Task: estimate the MACE-MPA-0 (machine-learned potential) result for CuAl5 (space group P2/m).
Answer: atomic volume 15.5 Å³/atom

Task: estimate the r²SCAN result for lithium hydrosulfide (space group Cc).
Answer: atomic volume 15.7 Å³/atom
In the lab, LiSH (Ama2) shows a volume of 15.90 Å³/atom (diffraction).

Q: What does r²SCAN+U give for iron(III) tantalate (space group I4_1md)?
A: The atomic volume is 11.1 Å³/atom.

Q: What does GFN1-xTB (tight binding) give for α-Sn (space group Fd-3m) (-2.4% uniaxial strain along [110])?
A: The atomic volume is 34.1 Å³/atom.
Measurements on unstrained Sn (Fd-3m) find a volume of 34.19 Å³/atom (diffraction).

Task: estimate the r²SCAN result for BeCs2SiO4 (space group F-43m).
Answer: atomic volume 14.5 Å³/atom

Q: What does r²SCAN+rVV10 give for Au2RbP (space group P-3m1)?
A: The atomic volume is 29.5 Å³/atom.

Task: estimate the PBE result for spinel magnesium thioaluminate.
Answer: atomic volume 19.2 Å³/atom
Experimentally, MgAl2S4 (Pnma) has a volume of 19.10 Å³/atom (diffraction).

Task: estimate the r²SCAN+rVV10 result for Nd2MoO6 (space group I41/acd).
Answer: atomic volume 14.1 Å³/atom

Q: What does PET-OMat-S (machine-learned potential) give for Zr2CN (space group P4/mmm) (SL with (m, n) = (1, 1))?
A: The atomic volume is 12.6 Å³/atom.

Task: estimate the r²SCAN+D4 result for xenon trioxide (space group Pnma).
Answer: atomic volume 18.2 Å³/atom

Q: What does r²SCAN give for Ga4Ti2La (space group I4/mmm)?
A: The atomic volume is 18.8 Å³/atom.

Task: estimate the r²SCAN result for Ag2YbSrSb2 (space group P3m1) (spin polarisation off).
Answer: atomic volume 26.6 Å³/atom